Calculated properties

AsF4 (space group P1, no. 1), at 1.5 GPa; DD-r²SCANH+SOC; computed band gap: 8.67 eV
HgMnI3 (space group P-1); hybrid DFT (HSE06); computed band gap: 2.69 eV
rhombohedral V2O3(11-20) surface, 7.2 Å film; hybrid DFT (HSE06) (remark: doubtful: the result may owe much to the strain of another method's geometry); computed band gap: 1.00 eV; vs expt.: bulk V2O3 (C2/c): band gap 0.6 eV (at an unstated temperature)
K2Ca(SO4)2·H2O (space group P21/m, no. 11); hybrid DFT (HSE06); computed band gap: 7.60 eV
Ca5Ge2Po2 (space group I41/acd); hybrid DFT (HSE06); computed band gap: 1.42 eV
chalcopyrite ZnGeAs2 (space group I-42d); PBE0; computed band gap: 1.57 eV; vs expt.: band gap 1.15 eV (chalcopyrite, at Γ)
BaLaCuSe3 (space group Pnma); hybrid DFT (HSE06); computed band gap: 1.66 eV
NaSCN·2H2O (space group C2/c, no. 15); hybrid DFT (HSE06); computed band gap: 5.30 eV
Na2AuBi (space group Cmcm, no. 63); DFT (r2SCAN); computed band gap: 0.56 eV
Ba7Ca8Ni(O2)16 (space group P1); PBE0; computed band gap: 3.95 eV
KAl11O16(OH)2 (space group R-3m, no. 166); hybrid DFT (HSE06); computed band gap: 6.39 eV
CsCuS4 (space group P-1, no. 2); hybrid DFT (HSE06); computed band gap: 2.23 eV
CdP2 (space group I4122, no. 98); DFT (LDA); computed band gap: 0.73 eV; vs expt.: CdP2 (phase not stated): band gap 2.02 eV
TlCaHfF7 (space group Cmcm); hybrid DFT (HSE06); computed band gap: 6.70 eV
SrLuAgTe3 (space group Cmcm, no. 63); DD-r²SCANH with spin-orbit coupling; computed band gap: 1.45 eV
CuZnAsO4 (space group R3, no. 146); hybrid DFT (HSE06); computed band gap: 1.59 eV